| formula | symmetry | case | theory | remark | result | experiment |
|---|---|---|---|---|---|---|
| AgI | No. 225 | - | GW (G0W0 from PBE) | - | theoretical band gap 1.54 eV | AgI (wurtzite, P63mc): band gap 2.8 eV (300 K) |
| K2TaNbO6 | R3m | temperature: 300, grain: 20 | DFT (r2SCAN) | - | lattice thermal conductivity in its best direction at 300 K by the Boltzmann equation in r2SCAN 8.46 W/(m K); mean lattice thermal conductivity with one isotope of each element at 300 K by the Boltzmann equation in r2SCAN 8.42 W/(m K); share of the heat-carrying phonons' scattering that is by four-phonon collisions at 300 K by the Boltzmann equation in r2SCAN 9 %; free path beyond which half of the heat is carried at 300 K by the Boltzmann equation in r2SCAN 11.7 nm | - |
| ordered MoSe1.25S0.75 | No. 8 | 2D form, 2-layer stack | PBE+D3(BJ) | - | cleavage energy 0.55 J/m² | - |
| NiLi2N | No. 164 | - | DFT (PBEsol) | - | resistivity at 300 K of a square wire 8 nm wide 3.6 μΩ cm | - |
| Al2PAs | P-4m2 | +2% biaxial strain in the (001) plane, other dimensions held | DFT (PBE) | - | theoretical band gap 1.41 eV | - |
| KSr2Cu2 | P-6m2 | - | DFT (r2SCAN) | - | theoretical band gap 0.00 eV | - |
| NiKGe | No. 129 | - | r²SCAN+rVV10 | - | density 3.36 g/cm³; energy above competing phases 90 meV/atom; cohesive energy 3.45 eV/atom; states at Fermi level 0.53 per eV per atom | - |
| Co3SiP5 | No. 31 | spin-restricted | DFT (r2SCAN) | - | formation energy -0.42 eV per atom | - |
| VSbO3 | No. 148 | - | DFT (r2SCAN) | - | density 4.70 g/cm³; energy above competing phases 21 meV/atom; cohesive energy 5.18 eV/atom | - |
| SrLiH2I | No. 63 | - | DFT (r2SCAN) | - | volume 21.1 Å³ per atom | - |
| Ca2TlAsTe4 | No. 8 | - | DFT (r2SCAN) | - | static dielectric constant 37.0 | - |
| rhombohedral KNbO3 | R3m | +1% uniaxial strain along [0001], other dimensions held | DFT (PBE) | - | energy relative to the unstrained cell 0.517 meV/atom; uniaxial stress, positive in tension 1.874 GPa | - |
| MgB2H8 | No. 118 | - | r²SCAN+rVV10 | - | volume 8.2 Å³ per atom | - |
| ZB GaAs | - | at 2 GPa | PBEsol on HSE06 bands + SOC | - | electron mobility at 300 K (mean over directions) 8115 cm²/(V s); hole mobility at 300 K (mean over directions) 446.5 cm²/(V s) | GaAs (cubic, F-43m) at ambient pressure: electron mobility 8800 cm²/(V s); GaAs (zincblende, F-43m) at ambient pressure: hole mobility 400 cm²/(V s) (300 K, pure) |
| BN | F-43m | - | TPSS | - | volume 6.0 Å³ per atom | volume 5.91 Å³/atom (diffraction) |
| KBr2 | I4/mmm | - | r²SCAN+rVV10 | - | volume 34.7 Å³ per atom | - |
| FeGdLaC2 | No. 62 | - | DFT (PBE) | - | volume 16.6 Å³ per atom | - |
| Ni3LuS4 | No. 223 | spin-restricted | DFT (r2SCAN) | - | theoretical band gap 0.00 eV | - |
| SnBa2I6 | No. 157 | - | r²SCAN+rVV10 | - | bulk modulus 22 GPa | - |
| Ti3O5 | No. 12 | double counting: fixed, kelvin: 600 | PBEsol+DMFT at 600 K with a fixed double counting | - | magnetic ions' share of the states at the poorer edge of the gap by DMFT, taken as 0 if there is no gap or a wide band sets it 0.0 % | - |
| AlBN2 | R3m | -0.5% uniaxial strain along [0001] | DFT (PBEsol) | - | lowest optical phonon at the zone centre (negative if imaginary) 300.5 cm⁻¹; mean lattice thermal conductivity at 300 K 31.42 W/(m K); lattice thermal conductivity across the c axis at 300 K 27.40 W/(m K); mean lattice thermal conductivity at 300 K with a single isotope of each element 31.78 W/(m K) | - |
| NaCl-type CsH | - | - | r²SCAN+rVV10 | - | net magnetic moment 0.00 μB per atom | - |
| NbTa2Si6 | No. 21 | - | PET-OMat-S (machine-learned potential) | - | formation energy -0.49 eV per atom | - |
| Cs2SnI6 | Fm-3m | - | optB86b-vdW | - | density 4.88 g/cm³; energy above competing phases -16 meV/atom; states at Fermi level 0.07 per eV per atom | - |
| Y3LuC4Cl4 | No. 8 | - | r²SCAN+rVV10 | - | volume 19.4 Å³ per atom | - |
| La2SSe2 | - | sheet | DFT (PBE) | - | formation energy -1.94 eV per atom | - |
| ZrOF2·2H2O | No. 58 | - | r²SCAN+rVV10 | - | formation energy -2.17 eV per atom | - |
| SnCdSSe | No. 123 | constrained to the PbSnSSe lattice | DFT (PBE) | - | lowest optical phonon at the zone centre (negative if imaginary) -123.7 cm⁻¹ | - |
| AgSO4 | No. 82 | - | r²SCAN+rVV10 | - | theoretical least direct gap 0.80 eV | - |
| CrO3 | No. 40 | - | the Bethe-Salpeter equation (on r²SCAN's bands) | - | binding energy of the lowest singlet exciton by the Bethe-Salpeter equation 1.666 eV; height of the first bright exciton above the lowest singlet 0.000 meV; total oscillator strength of the first bright exciton 0.18 per nm³; best-polarised oscillator strength of the first bright exciton 0.5 per nm³; height of the lowest singlet exciton above the lowest triplet 529.0 meV | - |
| α-Zr | P63/mmc | at 2 GPa | EAM (force field) | without LO-TO splitting | highest zone-center phonon frequency 183 cm⁻¹ | - |
| Al2CuIr | No. 123 | - | DFT (r2SCAN) | - | bulk modulus 184 GPa | - |